Crystal & Symmetry & Case & Functional & Result & lab value \\
\hline
Tl$_{3}$Mn$_{2}$ZrTe$_{6}$ & C2/m & - & r2SCAN+rVV10 & convex hull distance ΔE$_{hull}$ 19 meV/atom; atomisation energy per atom 3.49 eV atom⁻¹; DOS(E$_{F}$) 0.30 per eV per atom; bare Sommerfeld coefficient 8.4 mJ/(mol K²); calculated density 7.33 g/cm³; DFT+SOC formation energy -0.548 eV atom⁻¹ & - \\
La2Ni3CuSn4 & P-4m2 & - & r²SCAN & convex hull distance ΔE$_{hull}$ 4 meV/atom; atomisation energy per atom 4.44 eV atom⁻¹; DOS(E$_{F}$) 0.50 per eV per atom; bare Sommerfeld coefficient 11.8 mJ/(mol K²); calculated density 8.02 g/cm³; DFT+SOC formation energy -0.566 eV atom⁻¹ & - \\
FeCuS & P4/nmm & - & PBEsol+DMFT & γ$_{el}$ 4.524 mJ/(mol K²) & - \\
PtZnAl2 & Cmcm & - & r²SCAN & convex hull distance ΔE$_{hull}$ 126 meV/atom; atomisation energy per atom 4.18 eV atom⁻¹; DOS(E$_{F}$) 0.22 per eV per atom; bare Sommerfeld coefficient 2.08 mJ/(mol K²); calculated density 8.37 g/cm³; DFT+SOC formation energy -0.589 eV atom⁻¹ & - \\
La$_{4}$BiPTe$_{2}$ & P2/m & - & r2SCAN+rVV10 & convex hull distance ΔE$_{hull}$ 32 meV/atom; atomisation energy per atom 5.23 eV atom⁻¹; DOS(E$_{F}$) 0.47 per eV per atom; bare Sommerfeld coefficient 8.88 mJ/(mol K²); calculated density 6.63 g/cm³; DFT+SOC formation energy -1.718 eV atom⁻¹ & - \\
PtAl with Pd on 2 of 12 Pt sites and Ga on 6 of 12 Al sites & - & - & r²SCAN & relative volume change upon formation from the pure elements -10.6 %; heat of formation -0.890 eV/atom; E(compound) − E(competing phases) 0.00053 eV/atom & - \\
MnU$_{2}$N$_{3}$ & Immm & - & r²SCAN & convex hull distance ΔE$_{hull}$ 2 meV/atom; atomisation energy per atom 6.14 eV atom⁻¹; DOS(E$_{F}$) 0.53 per eV per atom; bare Sommerfeld coefficient 7.50 mJ/(mol K²); calculated density 12.26 g/cm³; DFT+SOC formation energy -1.411 eV atom⁻¹ & density = 12.587 g/cm³ (from lattice constants) \\
NiAlP & F$\bar{4}$3m & - & r²SCAN & lowest zone-center optical phonon frequency (negative if imaginary) 261.6 cm-1; mean coefficient of linear thermal expansion at room temperature 10.97 10⁻⁶/K; thermodynamic Grüneisen parameter γ$_{th}$ at room temperature 1.815; constant-pressure heat capacity (Cp) at room temperature 66.45 J/(mol K); entropy at 298.15 K 68.64 J/(mol K) & - \\
Ti4InGeC2 & P-6m2 & - & r²SCAN & convex hull distance ΔE$_{hull}$ 9 meV/atom; atomisation energy per atom 5.87 eV atom⁻¹; DOS(E$_{F}$) 0.38 per eV per atom; bare Sommerfeld coefficient 7.12 mJ/(mol K²); calculated density 5.91 g/cm³ & - \\
bulk Au$_{9}$In$_{4}$ & - & - & r²SCAN & relative volume change upon formation from the pure elements -6.54 %; heat of formation -188 kJ/mol; E(compound) − E(competing phases) 29 kJ/mol; Young's modulus (Y) 58.1 GPa; bulk modulus of elasticity 113 GPa; shear modulus of elasticity 21 GPa & - \\
La$_{4}$BiSe$_{3}$ & Pmmm & - & r2SCAN+rVV10 & convex hull distance ΔE$_{hull}$ 36 meV/atom; atomisation energy per atom 5.44 eV atom⁻¹; DOS(E$_{F}$) 0.56 per eV per atom; bare Sommerfeld coefficient 10.56 mJ/(mol K²); calculated density 6.88 g/cm³; DFT+SOC formation energy -1.993 eV atom⁻¹ & - \\
Na$_{2}$Ni$_{2}$NpTe$_{4}$ & C2/m & - & r2SCAN+rVV10 & convex hull distance ΔE$_{hull}$ 110 meV/atom; atomisation energy per atom 3.74 eV atom⁻¹; DOS(E$_{F}$) 0.45 per eV per atom; bare Sommerfeld coefficient 9.45 mJ/(mol K²); calculated density 6.36 g/cm³; DFT+SOC formation energy -0.720 eV atom⁻¹ & - \\
K$_{3}$Au$_{5}$Pb & Imma & - & r²SCAN & convex hull distance ΔE$_{hull}$ 0.0 meV/atom; atomisation energy per atom 2.86 eV atom⁻¹; DOS(E$_{F}$) 0.20 per eV per atom; bare Sommerfeld coefficient 4.14 mJ/(mol K²); calculated density 9.12 g/cm³; DFT+SOC formation energy -0.357 eV atom⁻¹ & - \\
CoSi3P3 & P21 & - & r²SCAN & molar heat capacity at constant volume at 50 K 9.8 J/(mol K); molar heat capacity at constant volume at 100 K 48.3 J/(mol K); molar heat capacity at constant volume at 200 K 112.0 J/(mol K); molar heat capacity at constant volume at 298 K 140.7 J/(mol K); molar heat capacity at constant volume at 600 K 165.2 J/(mol K); molar heat capacity at constant volume at 1000 K 170.8 J/(mol K) & - \\
Sc$_{2}$Te$_{3}$ & P2$_{1}$/m & - & r2SCAN+rVV10 & vibrational entropy at 50 K 28.0 J/(mol K); vibrational entropy at 100 K 77.0 J/(mol K); vibrational entropy at 200 K 149.0 J/(mol K); vibrational entropy at 298 K 195.5 J/(mol K); vibrational entropy at 600 K 280.5 J/(mol K); vibrational entropy at 1000 K 344.0 J/(mol K) & - \\
NiRu$_{4}$Ir$_{4}$ & I4/mmm & - & r²SCAN & convex hull distance ΔE$_{hull}$ 47 meV/atom; atomisation energy per atom 6.48 eV atom⁻¹; DOS(E$_{F}$) 0.84 per eV per atom; bare Sommerfeld coefficient 17.91 mJ/(mol K²); calculated density 16.77 g/cm³; DFT+SOC formation energy -0.009 eV atom⁻¹ & - \\
Sc$_{2}$ZrCo & P4/mmm & - & r²SCAN & convex hull distance ΔE$_{hull}$ 52 meV/atom; atomisation energy per atom 4.74 eV atom⁻¹; DOS(E$_{F}$) 0.66 per eV per atom; bare Sommerfeld coefficient 6.16 mJ/(mol K²); calculated density 5.05 g/cm³ & - \\
Mn$_{3}$Se$_{2}$S$_{2}$ & P$\bar{1}$ & - & r²SCAN & convex hull distance ΔE$_{hull}$ 51 meV/atom; atomisation energy per atom 3.83 eV atom⁻¹; DOS(E$_{F}$) 0.14 per eV per atom; bare Sommerfeld coefficient 2.31 mJ/(mol K²); calculated density 4.66 g/cm³ & - \\
TiIrAl$_{4}$ & Cmmm & - & PBEsol+DMFT & γ$_{el}$ 16.218 mJ/(mol K²) & - \\
MoP & P$\bar{6}$m2 & - & PBEsol+DMFT & γ$_{el}$ 1.994 mJ/(mol K²) & Sommerfeld coefficient = 2.38 mJ/(mol K²) (from the heat capacity, on a single crystal) \\
CoB & I4$_{1}$/amd & double counting: fixed, bands: r2scan, kelvin: 600 & r2SCAN+DMFT at 600 K with a fixed double counting & magnetic-ion contribution to the states at the poorer edge of the DMFT gap (0 if there is no gap or a wide band sets it) 0.00 %; electronic heat capacity coefficient by DMFT 3.4 mJ/(mol K²) & CoB (Pnma): Sommerfeld coefficient = 0.66 mJ/(mol K²) \\
TiCrAl & Amm2 & - & r²SCAN & convex hull distance ΔE$_{hull}$ 136 meV/atom; atomisation energy per atom 4.08 eV atom⁻¹; DOS(E$_{F}$) 0.63 per eV per atom; bare Sommerfeld coefficient 4.44 mJ/(mol K²); calculated density 4.50 g/cm³ & - \\
WRh & P4/mmm & (110) slab, 7.7 Å film & PBEsol+DMFT & γ$_{el}$ 5.576 mJ/(mol K²) & - \\
La$_{2}$SbTe & R$\bar{3}$m & - & r2SCAN+rVV10, harmonic & upper-to-lower edge frequency ratio of the lowest phonon band gap (r2SCAN, 1 if no gap) 1; vibrational zero-point energy at the r²SCAN level 19.5 meV/atom; r2SCAN vibrational entropy at 298 K 174.8 J/(mol K) & - \\